Ca4Pd5P5 (space group Cmcm) / r2SCAN meta-GGA (remark: metallic, and in good metals electrons carry most of the heat) / Wiedemann–Franz estimate of the electron thermal conductivity in PBEsol at 300 K: 15 W/m-K / B/G: 2.38 / v$_l$: 5.37 km s⁻¹ / speed of sound (transverse waves): 2.78 km s⁻¹ / Debye velocity: 3.12 km s⁻¹ / Debye temperature θ$_D$: 350 K / lower limit of lattice thermal conductivity: 0.87 W/m-K
SrPd$_2$SiAs (space group I4mm, no. 107) / r2SCAN meta-GGA (remark: metallic, and in good metals electrons carry most of the heat) / κ$_e$ (Wiedemann–Franz, 300 K): 27 W/m-K / B/G: 2.25 / v$_l$: 4.74 km s⁻¹ / speed of sound (transverse waves): 2.51 km s⁻¹ / Debye velocity: 2.80 km s⁻¹ / Debye temperature θ$_D$: 313 K / lower limit of lattice thermal conductivity: 0.76 W/m-K
RhGe (space group Pnma, no. 62) / r2SCAN meta-GGA (remark: metallic, and in good metals electrons carry most of the heat) / κ$_e$ (Wiedemann–Franz, 300 K): 18 W/m-K / B/G: 2.65 / v$_l$: 5.13 km s⁻¹ / speed of sound (transverse waves): 2.57 km s⁻¹ / Debye velocity: 2.89 km s⁻¹ / Debye temperature θ$_D$: 347 K / lower limit of lattice thermal conductivity: 0.94 W/m-K [measured: Debye temperature = 303 K (orthorhombic MnP-type, ceramic, calorimetric, low-temperature specific heat fit below 6 K)]
B2 YZn (space group Pm$\bar{3}$m, no. 221) / r2SCAN meta-GGA (remark: metallic, and in good metals electrons carry most of the heat) / κ$_e$ (Wiedemann–Franz, 300 K): 19 W/m-K / B/G: 1.74 / v$_l$: 4.53 km s⁻¹ / speed of sound (transverse waves): 2.58 km s⁻¹ / Debye velocity: 2.87 km s⁻¹ / Debye temperature θ$_D$: 302 K / lower limit of lattice thermal conductivity: 0.67 W/m-K [measured: Debye temperature = 307 K (from the elastic constants, on a single crystal)]
BaLa$_2$Mg$_3$ (space group P4/mmm, no. 123) / r2SCAN meta-GGA (remark: metallic, and in good metals electrons carry most of the heat) / Wiedemann–Franz estimate of the electron thermal conductivity in PBEsol at 300 K: 9.7 W/m-K / B/G: 1.61 / v$_l$: 3.53 km s⁻¹ / speed of sound (transverse waves): 2.06 km s⁻¹ / Debye velocity: 2.28 km s⁻¹ / Debye temperature θ$_D$: 209 K / lower limit of lattice thermal conductivity: 0.40 W/m-K
Ti$_4$GaSiC$_2$ (space group P$\bar{6}$m2, no. 187) / r2SCAN meta-GGA (remark: metallic, and in good metals electrons carry most of the heat) / κ$_e$ (Wiedemann–Franz, 300 K): 36 W/m-K / B/G: 1.30 / v$_l$: 8.18 km s⁻¹ / speed of sound (transverse waves): 5.04 km s⁻¹ / Debye velocity: 5.56 km s⁻¹ / Debye temperature θ$_D$: 700 K / lower limit of lattice thermal conductivity: 1.8 W/m-K